ZrWO$_{4}$ [P2$_{1}$/c] / r²SCAN / calculated band-gap energy 0.00 eV
CsLiTeO$_{4}$ [F-43m] / WC / calculated band-gap energy 3.17 eV
MoP$_{2}$ [C2/m], +1.2% uniaxial strain along [001] / LDA / calculated band-gap energy 0.00 eV [measured: unstrained MoP2 (orthorhombic Cmc21): band gap = 0 eV (metallic, no gap)]
Sr2TiGeO6 [Fm-3m] / HSE / calculated band-gap energy 4.46 eV
ordered AlP$_{0.4}$As$_{0.4}$Sb$_{0.2}$ [R3m], at 3 GPa / HSE / calculated band-gap energy 0.79 eV
CoNi$_{2}$ [I4/mmm], -1% biaxial strain in the (001) plane / r²SCAN / calculated band-gap energy 0.00 eV
Ga$_{2}$TeS$_{2}$ [I4$_{1}$md] / HSE / calculated band-gap energy 3.02 eV
Mg$_{3}$La [Pm-3m] / HSE / calculated band-gap energy 0.00 eV [measured: Mg3La (Fm-3m): band gap = 0 eV (a metal, no gap)]
LaZrNi$_{2}$Ge$_{2}$ [P-3m1] / r²SCAN / calculated band-gap energy 0.00 eV
K2FePu3O12 [C2/m] / HSE / calculated band-gap energy 2.07 eV
CuSc$_{4}$MnSe$_{8}$ [R3m] / r²SCAN / calculated band-gap energy 0.00 eV
ordered Rb$_{2}$S$_{0.5}$Se$_{0.5}$ [P4/mmm], -0.5% biaxial strain in the (001) plane / HSE03+SOC / calculated band-gap energy 2.51 eV